MS0 predicts that cubic Ta3Rh (Fm-3m, cubic) has a formation energy per atom of -0.27 eV/atom.

r2SCAN+rVV10 gives PtGeS3 (C2/m) (at 600 K) a median mean free path of heat carriers of 39 nm, a median group velocity vg of the heat carriers of 2.8 km/s and a median relaxation time τ of the heat carriers of 12 ps.

r2SCAN+rVV10 gives rhombohedral Ti2Se2S (R-3m, rhombohedral) a reflectance trough wavelength of 480 nm and a reflectivity at the dip of 35 %.

r2SCAN with the coupling to phonons gives Y2ZnS (Cmcm) an electronic heat capacity coefficient calculated with r2SCAN, after any correction for spin-orbit interaction of 8.30 mJ/(mol K²).

r2SCAN meta-GGA predicts that monoclinic Hf2Ni3Cu2 (C2/m, monoclinic) has a magnitude of the Cu quadrupole coupling constant of 12.7 MHz and a highest nuclear quadrupole resonance frequency of copper of 6.55 MHz.

r2SCAN+rVV10 gives a Pd3Te2(010) (Cmcm)/LSO(11-1) (C2/c) junction a minimum distance across the interface d_min of 2.17 Å and an interface dipole of 0.925 eV.

r2SCAN meta-GGA predicts that tetragonal MgIr2O6 (P42/mnm, tetragonal) has a first moment of the normalized magnesium partial phonon density of states of 354 cm-1, a first moment of the normalized iridium partial phonon density of states of 203 cm-1 and a first moment of the normalized oxygen partial phonon density of states of 500 cm-1.

HSE06+D3 predicts that monoclinic CaClI (C2/m, monoclinic) (at 2 GPa) has a computed energy gap of 5.16 eV.

r2SCAN+rVV10 predicts that orthorhombic MgTe (Cmcm, orthorhombic) has a computed lowest direct energy gap with spin–orbit effects of 2.88 eV. When MgTe (F-43m) is measured, the band gap is 3.5 eV (quoted in the Experimental column of Table 1).

r2SCAN meta-GGA predicts that tetragonal CrCo5As (P4/mmm, tetragonal) has a highest spin moment in any atom-centred sphere of 2.66 μ_B.

HSE06 hybrid DFT predicts that rhombohedral Ag4CuCl5 (R3m, rhombohedral) (+2.4% biaxial strain in the (0001) plane) has an atomic volume of 26.4 Å³ per atom.

r2SCAN meta-GGA gives the (1 1 0) face of tetragonal Ti4WRu3 (P4/mmm, tetragonal) (10.8 Å film) a computed energy gap of 0.00 eV.

r2SCAN with HSE06 band edges gives a Nb vacancy in hexagonal KNbS2 (P63/mmc, hexagonal) (remark: further charges may be stable) a zero-phonon line energy E_ZPL for capture of a hole by the defect with charge -2 of 0.91 eV, an E_rel (h⁺ capture at q = -2) of 0.08 eV, an emission peak energy for radiative hole capture in charge state -2 of 0.84 eV and an emission FWHM at 300 K for hole capture in charge state -2 of 0.15 eV.

HSE06 hybrid DFT gives rhombohedral ScInS2 (R-3m, rhombohedral) a formation energy per atom of -1.44 eV/atom.

TM predicts that triclinic Mg8C8GeN15 (P1, triclinic) (middle pair) (remark: doubtful: it includes the strain energy of another functional's geometry) has a binding energy Eb of the defect pair (negative for attraction) of -2.441 eV.

DFT-LDA gives H5NCl2 (Imm2) a bulk modulus of 22 GPa.

HSE06 + spin-orbit coupling gives holes in monoclinic SnGeO3 (P21/c, monoclinic) a S at carrier concentration 1e+18 cm⁻³ and T = 300 K of 569 μV/K, a S at carrier concentration 1e+19 cm⁻³ and T = 300 K of 372 μV/K, a S at carrier concentration 1e+20 cm⁻³ and T = 300 K of 187 μV/K and a S at carrier concentration 1e+21 cm⁻³ and T = 300 K of 49 μV/K.

r2SCAN with HSE06 band edges predicts that Na on CdTe(110) (remark: this method failed a lab check: a barrier's change between two contacts on one III–V crystal; this method failed a lab check: a barrier's change between two nitrides or other such compounds on Si or Ge) has a ΦBn of -0.57 eV and a ΦBp of 1.82 eV.

DFT (PBEsol) predicts that rhombohedral In3GaAlN5 (R3m, rhombohedral) (-1.5% biaxial strain in the (10-10) plane) has a lowest optical phonon frequency at Γ (imaginary shown as negative) of 54.33 cm-1.

r2SCAN+D3(BJ) gives triclinic Sb6SeS5 (P1, triclinic) a computed energy gap of 0.00 eV.

r2SCAN + spin-orbit coupling gives conduction electrons in rhombohedral Ba2NF (R-3m, rhombohedral) (remark: The undoped crystal's own electrons and holes change the coefficient by 10 μV/K or more up to 10¹⁸ per cm³ at 900 K, and the second set's often at heavier doping and lower temperature too. Those values hang on the gap, and on giving electrons and holes the same relaxation time. r2SCAN usually makes a gap too narrow. HSE06 gives these bands a gap of 1.89 eV) a maximum power factor per unit relaxation time (PF/τ) at 300 K of 11 ×10¹⁰ W/(m K² s), a maximum power factor per unit relaxation time (PF/τ) at 600 K of 31 ×10¹⁰ W/(m K² s) and a maximum power factor per unit relaxation time (PF/τ) at 900 K of 56 ×10¹⁰ W/(m K² s).

r2SCAN+rVV10 predicts that trigonal Cu3WSe5 (P-3, trigonal) has a ρ of 7.04 g/cm3, an energy above the lowest-energy combination of other phases of 20 meV atom⁻¹, an energy of cohesion of 4.12 eV/atom and a density of states at the Fermi energy of 0.33 per eV per atom.

r2SCAN+D4 gives tetragonal Cs2SrF4 (I4/mmm, tetragonal) an atomic volume of 23.8 Å³ per atom.

r2SCAN+rVV10 with HSE06 band edges gives a Se vacancy in orthorhombic Ga5As3Se3 (Pmm2, orthorhombic) (site 1b at 0 0.5 0.76, in the growth that favours it most) a formation energy ΔEf with the Fermi level at the center of the bandgap of 1.12 eV.

r2SCAN+U predicts that orthorhombic LiCuMnO4 (Imma, orthorhombic) has an electron DOS effective mass of 0.45 mₑ, an effective density of states in the conduction band at 300 K of 7.6e+18 cm⁻³, a separation between the lowest conduction band and the next one of the same spin of 0.22 eV, an energy of the opposite-spin conduction band minimum above the CBM of 1.85 eV, a valence-band hole effective mass of 1.8 mₑ and a hole density-of-states effective mass of 1.4 mₑ.

r2SCAN+rVV10 predicts that the (1 0 0) face of orthorhombic Ba2Sr2ZrW3O6N6 (Amm2, orthorhombic) (remark: from the mean of two faces 2.2 eV apart) has a CBM depth below vacuum (semi-local functional) of 1.32 eV and a surface ionisation energy I at the semilocal level of 2.43 eV.

r2SCAN meta-GGA predicts that tetragonal Sc3Pd12Ga (P4/mmm, tetragonal) has an interband ε2 at 3 eV of 14 and an interband ε2 at 5 eV of 7.3.

HSE06 hybrid DFT predicts that monoclinic RbAcTiS4 (P21/m, monoclinic) has a computed energy gap of 3.23 eV.

r2SCAN+rVV10 predicts that monoclinic Ni2CoS6 (C2/m, monoclinic) has a real part of the dielectric constant at a wavelength of 633 nm of 3.3 and a dielectric loss factor ε″ at 633 nm wavelength of 18.

r2SCAN meta-GGA gives the 99Ru Mössbauer spectrum of Sc6NiRu2 (Fmmm) an isomeric shift of ruthenium referred to Ru metal of 0.10 mm/s, a nuclear quadrupole coupling constant of ruthenium of 0.28 mm/s, a principal EFG component Vzz at the Ru site of 3.63 ×10²¹ V/m² and a Ru quadrupolar asymmetry parameter ηQ of 0.08.

r2SCAN meta-GGA predicts that V5Mn6Ga (Immm) has a magnetic moment of 0.37 μB/atom.

r2SCAN meta-GGA gives tetragonal BiScNbO6 (P42nm, tetragonal) a magnitude of the Sc quadrupole coupling constant of 13.5 MHz, a highest nuclear quadrupole resonance frequency of scandium of 2.86 MHz, a principal EFG component Vzz at the Nb site of -6.00 ×10²¹ V/m², a Nb quadrupolar asymmetry parameter ηQ of 0.85, a magnitude of the Nb quadrupole coupling constant of 46.4 MHz and a highest nuclear quadrupole resonance frequency of niobium of 7.26 MHz.